Computed values

r²SCAN gives cubic Hf2MoIr (Fm-3m, #225) an E_form of -0.64 eV atom⁻¹.
r²SCAN gives a (2 1 1)-oriented surface of cubic Ta2WRu (Fm-3m, #225) a work function of 4.02 eV.
GGA-PBEsol predicts that orthorhombic Mg3Rh2Ir (Cmmm, #65) has an intrinsic resistivity at 300 K of 9.8 μΩ cm.
r2SCAN+rVV10 gives a (1 1 2)-oriented surface of tetragonal SrAg2Sn2 (I4/mmm, #139) an E_surf of 0.84 J/m².
r²SCAN gives triclinic Pr10Ge6O27 (P1, #1) a bulk modulus K of 121 GPa.
r²SCAN predicts that rhombohedral Mg2GaCr3S8 (R-3m, #166) has an electron effective mass for density of states calculations of 0.44 m₀, an effective density of states in the conduction band at 300 K of 7.3e+18 cm⁻³, a separation between the lowest conduction band and the next one of the same spin of 0.57 eV, a mh* of 7.7 m₀, a hole density-of-states effective mass of 15 m₀ and an effective density of states at the valence band edge at 300 K of 1.5e+21 cm⁻³.
r2SCAN shifted to the HSE06 gap + SOC gives NaInTe (Cmcm) a calculated energy difference ΔE (absorption onset minus band gap) of 0.09 eV and an ideal PCE at 0.5 μm absorber thickness (direct transitions only) of 6.3 %.
r2SCAN+rVV10 predicts that tetragonal KGaPo2 (I4/mcm, #140) has an E_form of -0.64 eV atom⁻¹.
r2SCAN+rVV10 predicts that monoclinic KCa2YBr8 (P2/m, #10) has a hole effective mass at 19° from the a axis of 4.2 m₀, a hole effective mass at 19 degrees from the direction perpendicular to the ab plane of 9.7 m₀ and a hole effective mass along the b axis of 16 m₀.
r²SCAN predicts that tetragonal HfTaMo2 (P4/mmm, #123) has a ρλ figure of merit along the worst transport axis of 5.85 ×10⁻¹⁶ Ω m².
r2SCAN+rVV10 predicts that monoclinic Ag2HgGeTe2Se2 (C2, #5) has a calculated direct band gap of 0.23 eV and a calculated band gap including spin-orbit coupling of 0.13 eV.
r2SCAN+rVV10 gives 2H-WTe2 (P6_3/mmc, #194) a bulk modulus K of 41 GPa.
PBEsol+DMFT predicts that tetragonal Fe3GeAl2 (P4/mmm, #123) has a calculated electronic band gap of 0.00 eV.
r2SCAN+rVV10 with HSE06 band edges gives a P-3m1 Nd2O3(0001)/P-3m1 CaMg2As2(0001) heterostructure (remark: 4f levels left out) a ΔEv (Nd2O3 relative to CaMg2As2) of -2.84 eV and a ΔEc (Nd2O3 relative to CaMg2As2) of 0.593 eV.
r2SCAN+U gives rhombohedral KV(SO4)2 (R-3, #148) an average phonon frequency of the K atoms of 98 cm-1, an average phonon frequency of the V atoms of 295 cm-1, an average phonon frequency of the S atoms of 683 cm-1 and an average phonon frequency of the O atoms of 516 cm-1.
r2SCAN+U+rVV10 gives tetragonal RbTl2CuBr5 (I4cm, #108) a g(EF) of 0.35 per eV per atom.
r²SCAN predicts that orthorhombic DyAsSe (Pnma, #62) has an elastic stiffness constant C44 of 88.4 GPa, an elastic stiffness constant C55 of 43.0 GPa and an elastic stiffness constant C66 of 43.2 GPa.
GGA-PBEsol predicts that cubic BaWF6 (Fm-3m, #225) (uniaxial [001] strain of +1%) (remark: without LO-TO splitting) has an ω_max(Γ) of 621 cm-1.
r2SCAN with HSE06 band edges gives H in an interstitial position in tetragonal zircon BiVO4 (under the most favorable growth conditions for the defect) (remark: further charges may be stable) a formation energy at the VBM for charge state +1 of -1.71 eV, a formation energy at the VBM for charge state 0 of 1.05 eV and a formation energy at the VBM for charge state -1 of 5.23 eV.
r²SCAN gives tetragonal Mg2PtIn8 (P4/mmm, #123) an unscreened Drude plasma frequency ħω_p of 6.74 eV, a minimum unscreened plasma energy over polarizations of 5.78 eV, a lowest volume plasmon energy Ep of 11.71 eV, a plasmonic quality factor −ε1/ε2 at 633 nm of 1.5, an absorptance averaged over the solar spectrum in the opaque limit of 16 % and a light transmittance τv of a 10 nm layer of 14 %.
r²SCAN predicts that LuSbO4 (C2/m) (no spin) has a mass density of 8.00 g/cc and a cohesive energy of 5.59 eV atom⁻¹.
optB88-vdW predicts that tetragonal TaPt (P4/nmm, #129) (ε_biax = -1.5% in the (100) plane) has an electronic density of states near the Fermi level (within about 0.2 eV) of 0.485 states/eV per atom, an average electron speed at the Fermi level of 5.455 10⁵ m/s, an elastic strain energy of 5.067 meV per atom and an average in-plane stress (tensile positive) of -3.186 GPa.
r2SCAN+rVV10 gives C20H28AuS6 (P-1) a plasma frequency of 0.72 eV, an RMS Fermi velocity of 1.81 ×10⁵ m/s, a resistivity–mean free path product (ρλ) of 177 ×10⁻¹⁶ Ω m², an ωp,min of 0.01 eV, a ħω_p (max) of 1.20 eV and a ρλ product along the best axis of 64.6 ×10⁻¹⁶ Ω m².
GGA-PBEsol predicts that α-PbO2-type GeO2 (ε_biax = -0.75% in the (001) plane) has a static relative permittivity of 13.7. In the lab, unstrained GeO2 (P42/mnm) shows a static permittivity of 14.5 (single crystal, in the basal plane, infrared reflectance).
GGA-PBEsol predicts that tetragonal Y4AsS3 (I4/mmm, #139) (remark: without LO-TO splitting) has an ω_max(Γ) of 290 cm-1.
optB88-vdW predicts that hexagonal close-packed Ir has an electronic density of states near the Fermi level (within about 0.2 eV) of 1.258 states/eV per atom and an average electron speed at the Fermi level of 5.055 10⁵ m/s.
r²SCAN predicts that trigonal IrRhCoCu (P3m1, #156) (collinear uudd ordering) has a magnetic moment per atom of 0.00 Bohr magnetons per atom.
anisotropic Eliashberg theory in r2SCAN predicts that hexagonal Cu5In (P-62m, #189) has a Tc (anisotropic Eliashberg, r2SCAN, any SOC correction included) of 0.0 K.
r²SCAN predicts that orthorhombic BaCu3In2 (Cmcm, #63) has an In NQCC (absolute value) of 70.4 MHz and a frequency of the uppermost In NQR line of 11.6 MHz.
r2SCAN + SOC predicts that free holes in tetragonal Cu2MgSiTe4 (I-42m, #121) (remark: The undoped crystal's own electrons and holes change the coefficient by 10 μV/K or more up to 10¹⁸ per cm³ at 900 K, and the second set's often at heavier doping and lower temperature too. Those values hang on the gap, and on giving electrons and holes the same relaxation time. r2SCAN usually makes a gap too narrow. HSE06 gives these bands a gap of 1.37 eV) has a largest ratio of power factor to scattering time at 300 K of 5.7 ×10¹⁰ W/(m K² s), a largest ratio of power factor to scattering time at 600 K of 22 ×10¹⁰ W/(m K² s) and a largest ratio of power factor to scattering time at 900 K of 43 ×10¹⁰ W/(m K² s).
HSE06 + SOC predicts that free holes in monoclinic AgBiO2 (P2_1/m, #11) has a Seebeck coefficient at 900 K and a carrier concentration of 1e+18 cm⁻³ of 797 μV K⁻¹, a Seebeck coefficient at 900 K and a carrier concentration of 1e+19 cm⁻³ of 599 μV K⁻¹, a Seebeck coefficient at 900 K and a carrier concentration of 1e+20 cm⁻³ of 401 μV K⁻¹ and a Seebeck coefficient at 900 K and a carrier concentration of 1e+21 cm⁻³ of 208 μV K⁻¹.
r²SCAN gives YCd3 (Fm-3m) an E_form of -0.31 eV atom⁻¹.